Calculated properties

When Sr3AlAs3 (space group Cmce) is calculated with r²SCAN+rVV10 and r²SCAN, the position of the strongest Raman peak is 209 cm-1, the percent of the area under the Raman spectrum due to the strongest band is 18, the Raman scattering efficiency S of the strongest mode is 410 ×10⁻⁹ per cm per sr, the total Raman scattering efficiency S is 2300 ×10⁻⁹ per cm per sr and the average high-frequency dielectric constant ε_∞ is 7.72.
When Rb3TiF7 (space group P4/mbm) is calculated with r²SCAN, the position of the strongest Raman peak is 611 cm-1, the percent of the area under the Raman spectrum due to the strongest band is 47, the Raman scattering efficiency S of the strongest mode is 40 ×10⁻⁹ per cm per sr, the total Raman scattering efficiency S is 84 ×10⁻⁹ per cm per sr and the average high-frequency dielectric constant ε_∞ is 2.19.
When PdP2O6 (space group Pmna) is calculated with r²SCAN, the position of the strongest Raman peak is 407 cm-1, the percent of the area under the Raman spectrum due to the strongest band is 28, the Raman scattering efficiency S of the strongest mode is 150 ×10⁻⁹ per cm per sr, the total Raman scattering efficiency S is 550 ×10⁻⁹ per cm per sr and the average high-frequency dielectric constant ε_∞ is 3.03.
When La6ZnGe2S14 (space group P3) is calculated with r²SCAN, the position of the strongest Raman peak is 364 cm-1, the percent of the area under the Raman spectrum due to the strongest band is 37, the Raman scattering efficiency S of the strongest mode is 1100 ×10⁻⁹ per cm per sr, the total Raman scattering efficiency S is 2800 ×10⁻⁹ per cm per sr and the average high-frequency dielectric constant ε_∞ is 6.53.
Measurements on Zn2SnO4 (Fd-3m) find an electronic permittivity of 4.06 (film, optical reflectance). When Zn2SnO4 (space group P4122) is calculated with r²SCAN, the position of the strongest Raman peak is 658 cm-1, the percent of the area under the Raman spectrum due to the strongest band is 58, the Raman scattering efficiency S of the strongest mode is 170 ×10⁻⁹ per cm per sr, the total Raman scattering efficiency S is 290 ×10⁻⁹ per cm per sr and the average high-frequency dielectric constant ε_∞ is 4.09.
When Nd(HCO2)3 (space group R3m) is calculated with r²SCAN, the position of the strongest Raman peak is 3039 cm-1, the percent of the area under the Raman spectrum due to the strongest band is 24, the Raman scattering efficiency S of the strongest mode is 91 ×10⁻⁹ per cm per sr, the total Raman scattering efficiency S is 390 ×10⁻⁹ per cm per sr and the average high-frequency dielectric constant ε_∞ is 2.93.
We ran r²SCAN on ScPt2Al (space group Fm-3m) and found that its position of the strongest Raman peak is 62 cm-1.
When K2UGeO6 (space group P4_2/m) is calculated with r²SCAN, the position of the strongest Raman peak is 752 cm-1, the percent of the area under the Raman spectrum due to the strongest band is 28, the Raman scattering efficiency S of the strongest mode is 190 ×10⁻⁹ per cm per sr, the total Raman scattering efficiency S is 660 ×10⁻⁹ per cm per sr and the average high-frequency dielectric constant ε_∞ is 3.26.